Computed values

GGA-PBEsol run on Ga₃Ir (P4₂/mnm) finished: formation enthalpy = -0.35 eV per atom; vs observed: formation enthalpy = -165 kJ/mol (298 K, direct synthesis calorimetry)
HSE run on FeRbSe₂ (I4̄m2) finished: theoretical direct band gap = 1.88 eV
r²SCAN run on thorium silicate (I4₁/amd) finished: crystal density = 6.65 g cm⁻³, formation energy ΔE_cp relative to the most competing phases = -19 meV atom⁻¹, energy of cohesion = 7.29 eV per atom; vs observed: density = 6.71 g/cm³ (α, zircon type (thorite), hydrothermal)
r²SCAN run on Fr2YAcS4 (R-3m) finished: V/N = 33.2 Å^3/atom
GGA-PBEsol run on Al₃Rh (Pm3̄m) (remark: without LO-TO splitting) finished: highest phonon wavenumber at q = 0 (without LO–TO splitting) = 370 1/cm
r²SCAN+D3(BJ) run on indium metaphosphate (Cc) finished: electron effective mass m* = 0.60 m_e
DFT-LDA run on TiNbN₂ (P6̄m2) finished: electronic density of states near the Fermi level (within about 0.2 eV) = 0.445 states/eV per atom, Fermi velocity averaged over the Fermi surface = 3.827 10⁵ m/s
r²SCAN+U run on WCrGaO₆ (Pbcn) finished: crystal density = 7.23 g cm⁻³, formation energy ΔE_cp relative to the most competing phases = 28 meV atom⁻¹
r²SCAN run on Ti₂H₃ (P4₂/mcm) finished: V/N = 8.2 Å^3/atom
r²SCAN+rVV10 run on Zr4RuAs (I422) finished: V/N = 19.5 Å^3/atom
GGA-PBE run on Tl4SnTe3 (I4/mcm) finished: formation enthalpy = -0.29 eV per atom
GGA-PBEsol run on stishovite (silica) (P4₂/mnm), at 8 GPa finished: unit-cell parameter a = 4.153 Å, unit-cell edge length c = 2.665 Å, crystal density = 4.341 g cm⁻³, mean distance to the closest neighbouring atom = 1.757 Å, smallest first-neighbour distance of silicon = 1.757 Å, maximum first-shell bond length around silicon = 1.792 Å; vs observed: SiO2 (P42/mnm) at ambient pressure: a = 4.179, c = 2.665 Å (diffraction); SiO2 (stishovite, P42/mnm) at ambient pressure: density = 4.28 g/cm³ (298 K, crystallographic)